Simulation summary

[r2SCAN+rVV10] TiBi4 [Ibam]: energy above hull = 77 meV/atom, cohesive energy = 3.07 eV/atom, states at Fermi level = 0.57 per eV per atom, unenhanced Sommerfeld coefficient = 6.70 mJ/(mol K²), density = 10.3 g/cm³, formation energy with spin-orbit coupling = -0.034 eV/atom
[PBEsol+DMFT] monoclinic Pd3S3Se2Te [Cm, No. 8], fixed Pt3TeS3Se2 cell: electronic heat capacity coefficient γ = 9.522 mJ/(mol K²)
[r2SCAN meta-GGA] ZrAu2Zn [Pmmn]: energy above hull = 0.0 meV/atom, cohesive energy = 4.01 eV/atom, states at Fermi level = 0.38 per eV per atom, unenhanced Sommerfeld coefficient = 3.56 mJ/(mol K²), density = 12.87 g/cm³, formation energy with spin-orbit coupling = -0.531 eV/atom
[r2SCAN meta-GGA] cubic AsCoRh [F-43m, No. 216]: energy above hull = 153 meV/atom, cohesive energy = 4.56 eV/atom, states at Fermi level = 0.40 per eV per atom, unenhanced Sommerfeld coefficient = 2.79 mJ/(mol K²), density = 9.12 g/cm³
[r2SCAN meta-GGA] Chevrel-phase Mo6S8Y: vibrational entropy (50 K) = 38 J/(mol K), vibrational entropy (100 K) = 106 J/(mol K), vibrational entropy (200 K) = 264 J/(mol K), vibrational entropy (298 K) = 387 J/(mol K), vibrational entropy (600 K) = 632 J/(mol K), vibrational entropy (1000 K) = 819 J/(mol K)
[PBEsol+DMFT] monoclinic CoNi2 [C2/m, No. 12]: electronic heat capacity coefficient γ = 62.28 mJ/(mol K²)
[r2SCAN meta-GGA] orthorhombic AuSc3 [Pnma, No. 62]: energy above hull = 30 meV/atom, cohesive energy = 4.38 eV/atom, states at Fermi level = 0.25 per eV per atom, unenhanced Sommerfeld coefficient = 2.40 mJ/(mol K²), density = 6.27 g/cm³, formation energy with spin-orbit coupling = -0.536 eV/atom
[r2SCAN meta-GGA] orthorhombic B6Ta5 [Cmmm, No. 65]: vibrational entropy (50 K) = 8 J/(mol K), vibrational entropy (100 K) = 45 J/(mol K), vibrational entropy (200 K) = 123 J/(mol K), vibrational entropy (298 K) = 192 J/(mol K), vibrational entropy (600 K) = 352 J/(mol K), vibrational entropy (1000 K) = 483 J/(mol K)
[r2SCAN meta-GGA] hexagonal B8La9Na3O27 [P-62m, No. 189]: isochoric heat capacity (50 K) = 150 J/(mol K), isochoric heat capacity (100 K) = 409 J/(mol K), isochoric heat capacity (200 K) = 682 J/(mol K), isochoric heat capacity (298 K) = 822 J/(mol K), isochoric heat capacity (600 K) = 1029 J/(mol K), isochoric heat capacity (1000 K) = 1109 J/(mol K)
[r2SCAN meta-GGA] MgSn3 [P63/mmc]: energy above hull = 199 meV/atom, cohesive energy = 2.77 eV/atom, states at Fermi level = 0.48 per eV per atom, unenhanced Sommerfeld coefficient = 4.52 mJ/(mol K²), density = 6.19 g/cm³, formation energy with spin-orbit coupling = 0.106 eV/atom
[r2SCAN meta-GGA] BaCoAs2 [Fmm2]: energy above hull = 71 meV/atom, cohesive energy = 3.83 eV/atom, states at Fermi level = 0.40 per eV per atom, unenhanced Sommerfeld coefficient = 3.72 mJ/(mol K²), density = 6.16 g/cm³
[PBEsol+DMFT] rhombohedral NPdTi2 [R3m, No. 160]: electronic heat capacity coefficient γ = 9.412 mJ/(mol K²)
[PBEsol+DMFT] trigonal Se4Te2VW2 [P3m1, No. 156], fixed TaW2Se4Te2 cell: electronic heat capacity coefficient γ = 25.641 mJ/(mol K²)
[r2SCAN with the coupling to phonons] hexagonal scandium monosulfide [P6_3/mmc, No. 194]: Sommerfeld coefficient γ in r2SCAN, with any correction for spin-orbit coupling = 3.18 mJ/(mol K²); vs experimental value: ScS (Fm-3m): Sommerfeld coefficient 5.16 mJ/(mol K²) (below 9 K, from the specific heat, on a polycrystal)
[r2SCAN meta-GGA] tetragonal InPd4TiZn2 [P4/mmm, No. 123]: energy above hull = 48 meV/atom, cohesive energy = 3.86 eV/atom, states at Fermi level = 0.51 per eV per atom, unenhanced Sommerfeld coefficient = 9.52 mJ/(mol K²), density = 9.80 g/cm³
[r2SCAN+rVV10] orthorhombic Ba2GaS5Sn [Cmc2_1, No. 36]: energy above hull = 65 meV/atom, cohesive energy = 4.42 eV/atom, states at Fermi level = 0.32 per eV per atom, unenhanced Sommerfeld coefficient = 6.75 mJ/(mol K²), density = 4.49 g/cm³, formation energy with spin-orbit coupling = -1.487 eV/atom